Calculated properties

Compound  Symmetry  System  experimental value  Functional  Remark  Calculated VBM–CBM gap [eV]
C10H8AgCuN5O8  P-1  -  -  r2SCAN+rVV10  -  1.29
Cr2Mn3SiC  Fd-3m  -  -  r2SCAN  -  0.00
Sc5HfN6  C2/m  -  -  r2SCAN  -  0.00
PbAg2GeO4  I222  -  -  HSE06  -  2.00
MgCd2S3  P3m1  -1% biaxial strain in the (0001) plane  -  PBEsol  -  1.42
Pm30MgN30S  R-3  -  -  r2SCAN  4f levels left out  0.43
LuI3  R-3c  -  LuI3 (R-3): band gap 4.2 eV  G0W0 with spin-orbit coupling  -  4.24
Hf3NiRu2  P4/mmm  -  -  r2SCAN  -  0.00
LiAsF6·3H2O  P6_3mc  -  -  HSE06  -  6.26
SnBr2  P-3m1  -  SnBr2 (Pnma): band gap 3.4 eV  GW (G0W0@r2SCAN)  -  3.01
NaGe3P3  Pmc2_1  -  optical gap 2.06 eV (at an unstated temperature, by diffuse reflectance)  HSE06  -  1.80
Ra2PoO4  I4/mmm  -  -  HSE06  -  0.94